Compound & Symmetry & System & Theory & Remark & Result & lab value \\
\hline
Mn2 Nb1 Rh3 & Cmmm & - & r²SCAN & - & electric field gradient V$_{zz}$ at Nb -0.93 ×10²¹ V/m²; Nb quadrupolar asymmetry parameter η$_Q$ 0.53; Nb NQCC (absolute value) 7.22 MHz; highest pure quadrupole resonance frequency of niobium 1.18 MHz & - \\
lithium tantalate & C2/m & - & r²SCAN & - & distance to the convex hull 62 meV/atom; cohesive energy (E$_{coh}$) 6.50 eV/atom; ρ$_{calc}$ 6.54 g/cm³; ΔH$_f$ (incl. SOC) -2.881 eV/atom & LiTaO3 (rhombohedral, R3c): formation enthalpy = -1416 kJ/mol (powder, 298 K, oxide melt solution calorimetry with thermochemical cycle); LiTaO3 (trigonal, R3c): density = 7.45 g/cm³ (single crystal, 298 K) \\
Fe1 Zr2 & I4/mmm & - & RPA@PBEsol & doubtful: it includes the strain energy of another functional's geometry & ΔE$_f$ -0.06 eV/atom & - \\
Ni2 Pt1 Rh1 & P4/mmm & - & r²SCAN & - & bare conduction-electron plasma energy E$_p$ 6.80 eV; minimum Drude plasma frequency over polarization directions 6.00 eV; lowest plasmon energy 23.04 eV; Q$_{LSP}$ (−ε′/ε″) at 633 nm 0.70; α$_s$ (opaque sample) 25 %; light transmittance τ$_v$ of a 10 nm layer 16 % & - \\
Pnma Ba3GeO(010) on F-43m BN(110) & - & - & r²SCAN+rVV10 & - & interface separation energy 1.12 J/m²; closest atomic contact across the interface 1.41 Å; interface dipole -2.34 eV & - \\
Pb3 S3 Se1 Sn1 & R3m & - & PBEsol & - & ρ$_{calc}$ 7.353 g/cm³; mean nearest-neighbour (NN) spacing 2.937 Å; unit-cell parameter a 4.181 Å; unit-cell edge length c 40.97 Å; avg. NN distance at the Sn site (6 neighbors) 2.892 Å & - \\
I6 In1 K2 Sc1 & R3 & - & r²SCAN & - & volume per atom 44.8 Å3/atom & - \\
Hg2 Pt1 & P4/mmm & - & a Pourbaix diagram (r²SCAN, with tabulated energies of ions and oxides) & - & atomic fraction lost to dissolution or gas evolution at pH 1 and 0.8 V (excluding O and H) 0.00 %; Pilling–Bedworth ratio for the O-containing solids formed at pH 1 and 0.8 V 0.0; Pourbaix decomposition energy at pH 1 and 0.8 V 0.02 eV/atom & - \\
Cu2 Ir1 Zn5 & I4/mmm & - & r²SCAN & - & modulus of rigidity 55.1 GPa; Young modulus 147 GPa; lateral contraction ratio ν 0.34; ρ$_{calc}$ 10.3 g/cm³; bulk modulus B 150 GPa; A^U 3.1 & - \\
Ag1 Br3 I3 Sr1 & P1 & - & PBEsol & doubtful: the cell and its end members may not have kept one structure & ΔH$_{mix}$ relative to SrAgBr$_6$ (P$\bar{1}$) and SrAgI$_6$ (P$\bar{1}$) -10.99 meV/atom & - \\
copper(II) orthovanadate & P2$_1$/c & W-for-vanadium substitution (W$_{\mathrm{V}}$), on 1 of 4 sublattice sites & r²SCAN & not the ground state & net spin magnetization integrated over the cell 5 μB; largest single-site spin moment (m$_{max}$) 0.637 μB & - \\
niobium ditelluride & P$\bar{6}$m2 & - & r²SCAN+rVV10 & - & niobium 4d density of states at the Fermi energy per eV per niobium atom 0.84; tellurium 5s density of states at the Fermi energy per eV per tellurium atom 0.010; tellurium 5p density of states at the Fermi energy per eV per tellurium atom 0.18 & - \\
Ga4 Ir1 Sr2 Zn3 & P$\bar{4}$m2 & - & r²SCAN & - & real relative permittivity (n² − k²) at 633 nm -14; imaginary part of the relative permittivity at 633 nm 13 & - \\
Sn2Ge & Fm-3m & - & rSCAN & - & volume per atom 27.6 Å3/atom & - \\
Al1 B1 In1 Sb3 & P3m1 & - & MS0 & - & ΔE$_f$ 0.22 eV/atom & - \\
Cl1 Cs1 I2 Li2 & Cmcm & - & r²SCAN+rVV10 shifted to the HSE06 gap & - & energy at which direct absorption first reaches 1 per micrometre 5.38 eV; calculated absorption threshold measured from the band-gap energy 0.25 eV; energy at which direct absorption first reaches 10 per micrometre 5.93 eV; α$_{dir}$(589 nm) 0.00 per μm; ideal solar cell efficiency for a 0.5 μm thick absorber with direct absorption only 0.0 % & - \\
O18 Sr1 V13 & P1 & - & r²SCAN+U & - & distance to the convex hull 4 meV/atom; ρ$_{calc}$ 5.09 g/cm³ & - \\
VRhAs & Pnma & - & r²SCAN & - & phonon band center 192 cm^-1; T$_D$ derived from the average phonon frequency 368 K; largest gap in the phonon spectrum 0 cm^-1; zero-point energy correction 35.7 meV/atom; isochoric specific heat capacity (298 K) 0.303 kJ/(kg K) & - \\
Ag2MgGeSe2Te2 & C2 & on the lattice of Ag2CdGeSe2Te2 & evGW0@r²SCAN & - & calculated E$_g$ (direct) 1.001 eV & - \\
SiGe(110) (F$\bar{4}$3m)/SrZnF$_4$(001) (I4$_1$/a) heterostructure & - & - & r²SCAN+rVV10 with HSE06 band edges & - & valence-band offset (SiGe minus SrZnF$_4$) 5.89 eV; conduction-band offset (SiGe minus SrZnF$_4$) -0.761 eV & - \\
AgCdAlTe3 & Cm & In on Cd's site & HSE06 & further charges may be stable & charge-state transition level (+/-) referenced to the VBM 1.28 eV; charge-state transition level (+/-) under the CBM 0.05 eV & - \\
magnesium selenate & Pnma & O interstitial (O$_{\mathrm{i}}$), host decomposition products as atomic reservoirs & r²SCAN with HSE06 band edges & - & energy of defect formation with the Fermi level at the gap centre 2.66 eV & - \\
Ba5Pb3 & I4/mcm & - & r²SCAN & - & L* value 73; colour parameter a* 2; yellowness (b*) 3; CIELAB chroma C* 4 & - \\
Al1 Fe5 Ge1 Si3 & R3m & double counting: fixed, bands: r2scan, kelvin: 600 & r²SCAN+DMFT at 600 K with a fixed double counting & - & relative DMFT spectral weight of the magnetic ions at the poorer gap edge (taken as 0 for no gap or a gap set by a wide band) 0.00 % & - \\